First-principles data

Ba$_2$Ge$_5$S$_{12}$ (P1)
functional: HSEsol
calculated VBM–CBM gap: 2.7 eV

alpha-B (R-3m)
functional: r2SCAN0
calculated VBM–CBM gap: 2.7 eV
measured: B (β-rhombohedral, R-3m): band gap = 1.56 eV

Na$_7$Pd$_4$As (P3m1), no spin
functional: r²SCAN
calculated VBM–CBM gap: 0.0 eV

K$_2$GaBO$_4$ (F-43m), at 7.5 GPa
functional: GW (G0W0@PBE)
calculated VBM–CBM gap: 6.1 eV

KCaCl3 (Pnma)
functional: HSE06
calculated VBM–CBM gap: 7.0 eV

SrMg$_2$As$_2$ (P-3m1)
functional: HSE06
calculated VBM–CBM gap: 1.9 eV

Hf$_2$CSi (R-3m), -2% biaxial strain in the (0001) plane
functional: GGA-PBE
calculated VBM–CBM gap: 0.0 eV

BiCdO2Br (I4mm)
functional: HSE06
calculated VBM–CBM gap: 2.6 eV
measured: BiCdO2Br (alloy, I4/mmm): band gap = 2.76 eV (nanostructure, diffuse reflectance)

zinc-blende BSb
functional: GW (G0W0@PBE)
calculated VBM–CBM gap: 1.1 eV

In2HfI6 (P21/c)
functional: HSE06
calculated VBM–CBM gap: 2.2 eV

β-Ge$_3$N$_4$ (P6$_3$/m)
functional: LDA
calculated VBM–CBM gap: 2.3 eV

KPb$_2$SbTe$_4$ (C2/m)
functional: r2SCANh
calculated VBM–CBM gap: 1.1 eV

Na$_9$Sm$_6$NbO$_{16}$ (P2/m)
functional: HSE06
remark: 4f levels left out
calculated VBM–CBM gap: 5.3 eV

ZrIrSi (Pnma)
functional: r²SCAN
calculated VBM–CBM gap: 0.0 eV
measured: band gap = 0 eV (C37 (Co2Si type), a metal, no gap)

TlIBrF (P2$_1$/m)
functional: HSE06
calculated VBM–CBM gap: 2.9 eV

BaAlBO$_4$ (P3c1)
functional: G0W0 with spin-orbit coupling
calculated VBM–CBM gap: 7.3 eV

TlInCl$_2$ (Pmmn)
functional: HSE06
calculated VBM–CBM gap: 2.3 eV

Cs$_3$LiAg$_2$Te$_3$ (P3m1)
functional: DD-RSH-CAM with spin-orbit coupling
calculated VBM–CBM gap: 2.0 eV

CaCN$_2$ (R-3m), +1.6% biaxial strain in the (0001) plane, other dimensions held
functional: GGA-PBE
calculated VBM–CBM gap: 3.5 eV

TlSbO3 (P-31m)
functional: an optimally tuned hybrid with spin-orbit coupling
calculated VBM–CBM gap: 5.2 eV

half-Heusler LiBeN
functional: HSE06
calculated VBM–CBM gap: 4.0 eV